DFT results

When 2H-MoSSe in P6<sub>3</sub>mc ((0001) biaxial strain, ε = +1%) is calculated with rev-vdW-DF2, the cell volume per atom is 19.4 A^3/atom.

We ran PBEsol on GaInNAs in Pmm2 and found that its heat of formation is -0.01 eV atom⁻¹.

We ran r2SCAN+rVV10 on Sr<sub>4</sub>H<sub>4</sub>I<sub>3</sub>Br in Pmm2 and found that its mean refractive index change per unit pressure is 41.29 10⁻³ per GPa, its highest photoelastic stress coefficient is 22.52 per TPa, its maximum acousto-optical figure of merit n⁶p²/(ρv³) for longitudinal sound waves is 94.9 10⁻¹⁵ s³/kg and its max. Brillouin FOM (n⁷p²/ρv) is 489.6 10⁻⁹ m² s/kg.

When In2GaAlP4 in Pm is calculated with PBE (remark: doubtful: it includes the strain energy of another functional's geometry), the excess enthalpy over a mechanical mixture of Amm2 In<sub>3</sub>AlP<sub>4</sub> and Amm2 Ga<sub>3</sub>AlP<sub>4</sub> is 16.91 meV/atom.

When NbTiHf<sub>2</sub>N<sub>4</sub> in I-4m2 is calculated with SevenNet-l3i5 (machine-learned potential), the heat of formation is -1.58 eV atom⁻¹.

We ran r2SCAN+rVV10 on SnPbTe<sub>2</sub> in R-3m and found that its mass density is 7.31 g/cm³, its decomposition energy ΔE<sub>d</sub> (compound minus competing phases) is 5 meV/atom and its E<sub>coh</sub> per atom is 3.28 eV atom⁻¹.

We ran r2SCAN on NiAs-type CoS in P63/mmc and found that its heat of formation is -0.37 eV atom⁻¹. Measurements on it find a formation enthalpy of -19.3 kcal/mol (298 K).

We ran PBEsol on B2 ruthenium monosilicide (uniaxially strained by +1.5% along [110], zero transverse strain) and found that its calculated energy band gap is 0.00 eV. In experiments on unstrained RuSi (P213), the band gap is 0.26 eV (electrical transport).

We ran PET-OMAD-S (machine-learned potential) on zinc-blende InP in F-43m and found that its cell volume per atom is 25.4 A^3/atom. In experiments on it, the volume is 25.41 Å³/atom (diffraction).

We ran r2SCAN on CuHoSi(10-13) surface in P6<sub>3</sub>/mmc and found that its E<sub>surf</sub> is 1.55 J m⁻².

When Hf<sub>3</sub>Sc<sub>2</sub>Bi<sub>2</sub>S<sub>12</sub> in R3 is calculated with r2SCAN+rVV10, the mass density is 5.47 g/cm³ and the E<sub>coh</sub> per atom is 5.20 eV atom⁻¹.

When InAl3Sb4 in Pmm2 is calculated with PBE (remark: doubtful), the total (electronic + ionic) dielectric constant is 16.4.